Pt3 Rh2 Zn3 in C222 / r2SCAN+SOC / V/N 14.2 A^3/atom
ordered Mg0.5Cd0.25Zn0.25Se0.5S0.5 in C2 / PBEsol / V/N 23.8 A^3/atom
Mn1 O6 Rh1 Te1 in P-31c / r2SCAN+U / V/N 11.3 A^3/atom
Ge2 Ni1 Pd1 Pt2 in P3m1 / PBEsol / V/N 14.8 A^3/atom
ordered Mg0.2Cd0.4Hg0.4Se in I-4m2 / HSE06 / V/N 28.7 A^3/atom
Co4 Ga2 Mn1 V1 in R-3m / PET-OMat-S (machine-learned potential) / V/N 11.9 A^3/atom
Tl2HgMnCl6 in C2/m / r2SCAN+U+rVV10 / V/N 26.2 A^3/atom
ordered LaNiAs0.5Sb0.5 in Amm2 / MACE-MPA-0 (machine-learned potential) / V/N 22.3 A^3/atom
Gd1 Ir2 in Fd-3m / r2SCAN+D4 / V/N 17.9 A^3/atom [experiment: volume = 17.93 Å³/atom (diffraction)]
As1 Mg2 Mn1 O6 in P1 / r2SCAN+U / V/N 9.8 A^3/atom
ordered MgSb1.5As0.5 in C2 / r²SCAN / V/N 29.3 A^3/atom
Ba3PtAu2As3 in R32 / PBEsol / V/N 26.2 A^3/atom